crystal & symmetry & case & expt. & method & remark & result \\
\hline
Y8CAs3Se3 & R-3m & - & - & r²SCAN+rVV10 & - & 4d orbital population per Y atom (occupied states) 2.0; 2p orbital population per C atom (occupied states) 3.4; occupied C 2p band center relative to the Fermi level -2.30 eV; 4s orbital population per As atom (occupied states) 1.5; occupied As 4s band center relative to the Fermi level -11.28 eV; 4p orbital population per As atom (occupied states) 3.9 \\
Y4PtIn & F-43m, no. 216 & - & - & r²SCAN & - & wavelength at the reflectance minimum 640 nm; reflectance at the local minimum of the reflection spectrum 48 % \\
Sc6ReO12 & R-3, no. 148 & - & - & r²SCAN & - & dE_g/dP -1.3 meV/GPa; theoretical hydrostatic deformation potential of the gap (dE_g/dlnV) 0.24 eV; theoretical hydrostatic deformation potential of the lowest direct gap (dE/d ln V) 0.22 eV; slope of ln(magnetic moment) vs. ln(volume) 0.08; bulk modulus B 179 GPa \\
Ba2EuI6 & P-62m, no. 189 & - & - & r²SCAN+rVV10 & - & ⟨q_Bader⟩(Ba) 1.51 e; ⟨q_Bader⟩(Eu) 1.50 e; ⟨q_Bader⟩(I) -0.75 e \\
LaYTa2O8 & P2, no. 3 & - & - & r²SCAN & - & lowest optical-branch frequency at the BZ center (negative for an imaginary mode) 106.7 1/cm; ε∞ (isotropic average) 4.327; directionally averaged long-wavelength refractive index 2.080 \\
InS & P63/mmc, no. 194 & - & InS (orthorhombic, Pnnm): density 5.2 g/cm³ (298 K) & r²SCAN+rVV10 & - & rigidity modulus 17.2 GPa; E-modulus 43.7 GPa; Poisson coefficient 0.27; ρ 4.61 g/cm^3; bulk modulus B 28.7 GPa; universal anisotropy index A^U 1.4 \\
CaAl2C2 & P-3m1 & - & - & GGA-PBEsol & - & volume 12.9 A^3/atom \\
Mg2ZnN2 & I4/mmm, no. 139 & N_Zn center & - & r²SCAN with HSE06 band edges & further charges may be stable & transition level (+3/+1) above Ev 0.40 eV; transition level (+3/+1) below Ec 0.93 eV \\
CsSmGeS4 & P212121, no. 19 & - & - & r²SCAN+rVV10 & - & n-type DOS effective mass 2.8 m_e; effective density of states at the conduction band edge at 300 K 1.2e+20 per cm³; energy difference between the first and second conduction bands 0.00 eV; effective mass (holes) 0.98 m_e; mdh* 2.3 m_e; hole effective density of states (Nv) at 300 K 8.8e+19 per cm³ \\
brownmillerite Sr2In2O5 (110) & Ima2, no. 46 & - & - & r²SCAN & - & γ_surf 1.26 J m-2 \\
rhombohedral CdCN2 (01-12) covered by hexagonal PdTe (10-10) & - & - & - & r²SCAN+rVV10 with HSE06 band edges & this method failed a lab check: a barrier's change between two metals on one substrate & n-type Schottky barrier 2.92 eV; p-type Schottky barrier 0.67 eV \\
Na2Li2Sr2CaSi2N6 & Cm & - & - & PBEsol ΔSCF, scaled to measurement & - & estimated lowest 4f→5d absorption energy of Ce³⁺ 2.67 eV \\